{"compound": "Hg2SnCs2Te4", "space_group": "No. 12", "method": "HSE06 hybrid DFT", "calculated smallest valence-to-conduction band gap at the same k-point [eV]": 1.309}
{"compound": "Hg2AcCa", "space_group": "No. 225", "method": "r²SCAN+rVV10", "atomic volume [Å³ per atom]": 29.4}
{"compound": "In2Au2Ag", "space_group": "No. 59", "method": "r2SCAN meta-GGA", "density of states at the Fermi level [per eV per atom]": 0.30}
{"compound": "C17H16OS", "space_group": "No. 2", "method": "r²SCAN+rVV10", "mean atoms-in-molecules (AIM) basin volume for C [Å3]": 10.2, "mean atoms-in-molecules (AIM) basin volume for H [Å3]": 6.5, "mean atoms-in-molecules (AIM) basin volume for O [Å3]": 17.9, "mean atoms-in-molecules (AIM) basin volume for S [Å3]": 26.0}
{"compound": "MoWSi4", "space_group": "No. 12", "method": "r2SCAN meta-GGA", "remark": "metallic, and in good metals electrons carry most of the heat", "B/G": 1.12, "longitudinal acoustic velocity [km/s]": 7.82, "v_t [km/s]": 4.99, "Debye-averaged speed of sound [km/s]": 5.49, "Debye temperature θ_D [K]": 688, "lower limit of lattice thermal conductivity [W m-1 K-1]": 1.8}
{"compound": "Tc4Li2O9", "space_group": "No. 165", "method": "r2SCAN meta-GGA", "formation energy per atom [eV/atom]": -1.76}
{"compound": "Mg3ZnAl", "space_group": "C2/m", "method": "r2SCAN meta-GGA", "reflectance at 450 nm [%]": 84, "reflectance at 550 nm [%]": 83, "reflectance at 633 nm [%]": 81, "reflectance at 650 nm [%]": 80}
{"compound": "LiAlN4H8", "space_group": "No. 14", "method": "HSE06 hybrid DFT", "calculated band gap energy E_g of the free-standing monolayer [eV]": 4.78}
{"compound": "LiN4H12B", "space_group": "No. 29", "method": "r²SCAN+rVV10", "atomic volume [Å³ per atom]": 7.7, "measured": "volume = 8.31 Å³/atom (298 K, diffraction)"}
{"compound": "SnZrS4", "space_group": "No. 31", "method": "r²SCAN+rVV10", "hole density-of-states effective mass [m0]": 2.9, "valence band effective density of states N_v at 300 K [cm^-3]": 1.2e+20, "energy separation between the two highest valence bands [eV]": 0.10}
{"compound": "AlGa3P3Sb", "space_group": "No. 160", "system": "(11-20) surface plane, 6.0 Å thick", "method": "mBEEF", "calculated smallest valence-to-conduction band gap at the same k-point [eV]": 0.576}
{"compound": "La2Ru3B5", "space_group": "C2", "method": "r2SCAN meta-GGA", "electric field gradient V_zz at La [×10²¹ V/m²]": -17.3, "EFG asymmetry (La)": 0.33, "magnitude of C_Q(La) [MHz]": 86.1, "highest-frequency La NQR line [MHz]": 18.3}